DFT results

Fm-3m Au(111) on Fm-3m InTe(111) by r2SCAN+rVV10 → work of separation 1.57 J/m², shortest distance across 2.64 Å, contact potential 1.05 eV
orthorhombic Al2Mo3O12, electrons by DFT-HSE06 (remark: The electrons are so heavy that they may hop rather than move in bands, which the calculation assumes) → Seebeck coefficient at 300 K (doping 1e+18 per cm³) -737 μV/K, Seebeck coefficient at 300 K (doping 1e+19 per cm³) -539 μV/K, Seebeck coefficient at 300 K (doping 1e+20 per cm³) -341 μV/K, Seebeck coefficient at 300 K (doping 1e+21 per cm³) -150 μV/K
(110)-oriented orthorhombic PbBrI surface (space group Pnma), d_slab = 10.0 Å by PBEsol+D3(BJ) → surface electron affinity 3.25 eV
LaSF(001)/Ge(100) interface by r2SCAN+rVV10 with HSE06 band edges → valence offset (film less substrate) -2.65 eV, conduction offset (film less substrate) -0.97 eV
orthorhombic CuGa2AsSe2 (space group Cmc21) by DFT-r2SCAN → field gradient Vzz (Cu) -3.72 ×10²¹ V/m², field gradient's asymmetry (Cu) 0.86, quadrupole coupling size (Cu) 19.8 MHz, highest NQR line (Cu) 11.0 MHz, field gradient Vzz (Ga) -8.40 ×10²¹ V/m², field gradient's asymmetry (Ga) 0.12
tetragonal NaMgAs (space group P4/nmm) by DFT-r2SCAN → bulk modulus 37 GPa
CsNaAsH (space group P3m1) by r2SCAN+rVV10 shifted to the HSE06 gap → refractive index at long wavelengths 2.15, electronic permittivity 4.64, refractive index at 589 nm 2.44, birefringence at long wavelengths 0.082, birefringence at 589 nm 0.245, onset of direct absorption at 1 per μm 1.89 eV
trigonal In2VTe4 (space group P-3m1) by r2SCAN + spin-orbit coupling → magnetic anisotropy constant -0.21 MJ/m³, magnetic anisotropy energy -0.30 meV per magnetic atom
orthorhombic Y5P4Te (space group Immm) by DFT-r2SCAN → colour CIELAB (L*) 64, colour CIELAB (a*) -1, colour CIELAB (b*) -2, colour CIELAB (C*) 3
NbO2F (space group P3121) by DFT-HSE06 → calculated least direct gap 4.18 eV, calculated band gap with spin-orbit coupling 3.99 eV; vs measured: NbO2F (ReO3 type, Pm-3m): optical gap = 3.1 eV (diffuse reflectance); NbO2F (alloy, Pm-3m): band gap = 3.2 eV
tetragonal Sr7Mn4O15 (space group I4/mmm) by r2SCAN+U → largest atomic moment 2.55 μB, magnetisation 0.00 T, lead of parallel spins over the best other order -58 meV per magnetic atom
monoclinic Fe2VBr8 (space group C2/m) by r2SCAN+U+rVV10 → Neel temperature 140 K, mean field temperature 501 K, Curie Weiss temperature -454 K, magnon bandwidth 102 meV, fastest magnon speed 8.5 km/s, slowest magnon speed 3.0 km/s
orthorhombic CaZr(PO4)2 (space group Pnma) by r2SCAN + spin-orbit coupling → valence spin splitting 0.00 meV, valence spin splitting coefficient α 0.00 eV Å, conduction spin splitting 0.00 meV, conduction spin splitting coefficient α 0.00 eV Å
TcP3(100)/CdP2(100) interface by r2SCAN+rVV10 with HSE06 band edges → valence offset (film less substrate) 0.20 eV, conduction offset (film less substrate) -0.97 eV
orthorhombic KPb2AcCl8 (space group Pmmm) by r2SCAN+rVV10 → calculated least direct gap with spin-orbit coupling 3.29 eV
tetragonal Co4Al3Si (space group P4/mmm) by DFT-r2SCAN → elastic constant C13 145.7 GPa, elastic constant C33 297.3 GPa, elastic constant C44 153.3 GPa, largest spin moment on one atom 0.725 μB, Poisson's ratio (Hill average) 0.249, longitudinal speed of sound in a polycrystal 7.489 km/s
(100)-oriented NaCl-type ThSb surface, outermost layer ThSb, subsurface ThSb by r2SCAN+rVV10 → tensile surface stress averaged over directions 1.9 N/m
rhombohedral ordered AlP0.5Sb0.5 (space group R3m), under uniaxial strain of +2.25% in the [0001] direction by DFT-r2SCAN → calculated smallest direct gap 0.939 eV
Y4AuS2 (space group Cmcm) by DFT-r2SCAN → states at the Fermi level 0.44 per eV per atom
orthorhombic MgIn2SnO6 (space group Ibca) by DFT-HSE06 → energy of formation -1.88 eV/atom
orthorhombic FeIr2 (space group Immm), dilute Cu solute by DFT-r2SCAN → heat of solution of Cu 0.23 eV, heat of solution of Cu at saturation 0.23 eV, change of volume by one atom of Cu -1.9 Å³, excess of the heat at saturation over that from the element 0.00 eV
orthorhombic La2Pd3Al5 (space group Ibam) by DFT-r2SCAN → absorption of a small sphere in water (400 to 700 nm) 19 μm²/μm³, absorption of a small sphere in water (700 to 1350 nm) 5.9 μm²/μm³
monoclinic Sr2ZrTaO6 (space group C2/m) by DFT-r2SCAN → interband ε2 (0.5 eV) 0.33, interband ε2 (0.75 eV) 0.09, interband ε2 (1 eV) 0.04, interband ε2 (1.25 eV) 0.03, interband ε2 (1.5 eV) 0.02, interband ε2 (2 eV) 0.33
V3CdN2 (space group P63/mmc) by SevenNet-0 (machine-learned potential) → bulk modulus 132 GPa
arsenopyrite-type IrN2 by DFT-HSE06 (remark: without LO-TO splitting) → top optical phonon 973 cm-1
monoclinic Cs2TlIn3I6 (space group C2/m) by r2SCAN+rVV10 → electrons per atom (filled shells, Cs 5p) 6.0, band centre from the valence band top (filled shells, Cs 5p) -8.03 eV, electrons per atom (filled shells, Tl 6s) 2.0, band centre from the valence band top (filled shells, Tl 6s) -4.44 eV, electrons per atom (filled shells, Tl 6p) 0.9, electrons per atom (filled shells, In 5s) 1.9
Fe4RhNi3 (space group Pmma), Ir substituting for Rh, 1 in 4 by DFT-PBEsol → substitution energy -0.10 eV
monoclinic Y2CuGe2 (space group C2/m) by DFT-r2SCAN → resistivity times mean free path along worst axis 42.4 ×10⁻¹⁶ Ω m², spin polarisation of current 18 %
low-temperature libethenite (Cu2(PO4)(OH)) by r2SCAN+U → energy above hull 0.0 meV/atom, density 4.00 g/cm³; vs measured: Cu2(PO4)(OH) (libethenite, Pnnm): density = 3.972 g/cm³ (X-ray density)
monoclinic Ti2V2C3 (space group C2/m) by DFT-r2SCAN (remark: metallic, and in good metals electrons carry most of the heat) → electronic thermal conductivity by Wiedemann Franz at 300 K 38 W/(m K), bulk over shear modulus 1.62, longitudinal sound speed 8.80 km/s, transverse sound speed 5.13 km/s, mean sound speed 5.69 km/s, Debye temperature 766 K, minimum lattice thermal conductivity 2.2 W/(m K)
triclinic Np2O5Cl4 (space group P-1) by r2SCAN shifted to the HSE06 gap + spin-orbit coupling → calculated onset above band gap 0.09 eV, onset of direct absorption at 10 per μm 2.17 eV, efficiency of an ideal solar cell 0.5 μm thick by direct absorption 22.4 %
hexagonal Y6NiBi2 (space group P-62m) by r2SCAN+rVV10 → log moment slope with log volume 0.26, hydrostatic bulk modulus 62.3 GPa